Crystal; Space group; Case; Functional; Remark; Result; experimental value
intermetallic LaAl3; P6_3/mmc, hexagonal; -; DFT (PBE); doubtful; DOS within ~0.2 eV of E_F 0.552 states/eV per atom; -
w-BN; P6_3mc, hexagonal; -; DFT (PBEsol); -; "a-axis length 2.542 Å; cell parameter along the c axis 4.205 Å; volumetric mass density 3.501 g cm⁻³; average distance from each atom to its closest neighbor 1.560 Å; shortest B–X distance (X in the first shell) 1.560 Å; longest B bond length in the first coordination shell 1.575 Å"; a = 2.549 Å (wurtzite, ceramic, X-ray diffraction), density = 3.49 g/cm³ (wurtzite, calculated from X-ray data)
intermetallic BaCaMg4Bi4; P2/m, monoclinic; -; r²SCAN+rVV10; without LO-TO splitting; top zone-centre optical mode 257 cm^-1; -
intermetallic DyRhBi; F-43m, cubic; -; isotropic Eliashberg theory in PBEsol; -; T_c (isotropic Migdal–Eliashberg) 1.4 K; -
ZrMo2O8 (zirconium molybdenum oxide); P-3m1, trigonal; sheet, 2-layer slab; PBE+D3(BJ); -; cleaving energy 0.46 J m-2; -
intermetallic Zr6ZnBi2; P-62m, hexagonal; -; DFT (r2SCAN); -; calculated band gap 0.00 eV; -
NaTlF4; P4/mmm; -; DFT (r2SCAN); -; magnetic moment 0.00 μB/atom; -
H4NF-I; -; -; DFT-LDA; -; calculated band gap 6.29 eV; -